Simulation summary

magnesium monoxide (P4_2/mnm, #136) (-1% uniaxial strain along [110]) was studied in DD-r2SCANH, where its computed smallest direct gap equals 7.030 eV. Experiment gives unstrained MgO (Fm-3m) a band gap of 7.6 eV. Within HSE, B3 beryllium telluride (+2.25% shear strain between [110] and [001]) is found to have a computed smallest direct gap of 4.222 eV, an energy relative to the unstrained cell of 1.885 meV/atom and a shear stress of 1.204 GPa. As measured, unstrained BeTe (zinc blende, F-43m) has a smallest direct gap of 4.1 eV (300 K, optical reflection). CsNa4LiBi2 (P3m1, #156) was studied in HSE (remark: doubtful: the gap is so narrow that the bands may be crossed or inverted), where its computed smallest direct gap equals 0.128 eV. Within HSE, Pb2MgGeS4 (Pmm2, #25) is found to have a computed smallest direct gap of 0.504 eV. Within r²SCAN, TaNO (I41md) (-0.75% biaxial strain in the (001) plane) is found to have a computed smallest direct gap of 2.389 eV. As measured, unstrained TaNO (C2/m) has a smallest direct gap of 2.59 eV (powder, optical). Within GGA-PBEsol, the (001) surface of LiGaSi2O6 (C2/c) (7.4 Å film) is found to have a computed smallest direct gap of 2.107 eV. Within HSE12s, Al2SnTe (I-42d, #122) is found to have a computed smallest direct gap of 1.699 eV. Within r²SCAN, Na2ZnSiSe4 (I-42m, #121) is found to have a computed smallest direct gap of 2.515 eV. Within HSE, black orthorhombic caesium lead triiodide (-2.4% uniaxial strain along [100], other dimensions held) is found to have a computed smallest direct gap of 3.274 eV. barium zinc oxide (P3_121, #152) (-1% uniaxial strain along [1-100]) was studied in HSE, where its computed smallest direct gap equals 3.974 eV, its energy relative to the unstrained cell equals 0.492 meV/atom and its uniaxial stress, positive in tension equals -0.923 GPa. BaInSiH (P3m1, #156) was studied in DD-RSH-CAM, where its computed smallest direct gap equals 1.282 eV. Within GGA-PBEsol, Ag2ScAlO4 (P2/m, #10) is found to have a computed smallest direct gap of 1.957 eV.